When La6Pd2In (Immm, orthorhombic) is calculated with r2SCAN meta-GGA, the energy above hull is 28 meV/atom, the cohesive energy is 4.33 eV/atom, the states at Fermi level is 0.85 per eV per atom, the unenhanced Sommerfeld coefficient is 18.09 mJ/(mol K²) and the density is 6.77 g/cm³.
We ran r2SCAN meta-GGA on LaTiP2 (R-3m) and found that its energy above hull is 149 meV/atom, its cohesive energy is 5.27 eV/atom, its states at Fermi level is 0.56 per eV per atom, its unenhanced Sommerfeld coefficient is 5.28 mJ/(mol K²) and its density is 4.99 g/cm³.
When PrCuO3 (R-3c, rhombohedral) is calculated with PBEsol+DMFT, the electronic heat capacity coefficient γ is 4.235 mJ/(mol K²).
We ran PBEsol+DMFT on a (11-20) thin film of VO (vanadium monoxide) (about 9 Å thick) and found that its electronic heat capacity coefficient γ is 8.664 mJ/(mol K²).
We ran a learned potential, harmonic, at constant volume, without any electrons' part, on a structure that the potential relaxed and DFT didn't on Ba23HgSb8(BO3)8 (P3m1, trigonal) and found that its harmonic heat capacity at 298 K by a learned potential is 1274 J/(mol K).
When Hf2TiP2 (P4/mbm, tetragonal) is calculated with r2SCAN meta-GGA, the energy above hull is 93 meV/atom, the cohesive energy is 6.05 eV/atom, the states at Fermi level is 0.32 per eV per atom, the unenhanced Sommerfeld coefficient is 3.80 mJ/(mol K²), the density is 9.56 g/cm³ and the formation energy with spin-orbit coupling is -1.210 eV/atom.
When CoCu4In (F-43m, cubic) (+1.6% biaxial strain in the (001) plane, other dimensions held) is calculated with PBEsol+DMFT (remark: doubtful: the result may have an error that comes from the set-up or the analysis), the electronic heat capacity coefficient γ is 43.302 mJ/(mol K²).
We ran DFT (PBEsol) on wurtzite indium arsenide (InAs) and found that its lowest optical phonon at the zone centre (negative if imaginary) is 37.03 cm⁻¹, its thermal expansion coefficient across the c axis at 300 K is 4.624 10⁻⁶/K, its thermal expansion coefficient along the c axis at 300 K is 5.175 10⁻⁶/K, its mean Grüneisen parameter at 300 K is 0.571, its heat capacity at constant pressure at 300 K is 47.70 J/(mol K) and its entropy at 298.15 K is 78.78 J/(mol K). As measured, InAs (F-43m) has a linear thermal expansion coefficient of 4.7 10⁻⁶/K (300 K), a Grüneisen parameter of 0.57 (high-temperature value, thermal expansion), a heat capacity of 47.4 J/(mol K) (300 K, listed as cv) and a standard entropy of 75.7 J/(mol K) (single crystal, 298 K). As measured, InAs (zincblende, F-43m) has a linear thermal expansion coefficient of 4.5 10⁻⁶/K (300 K).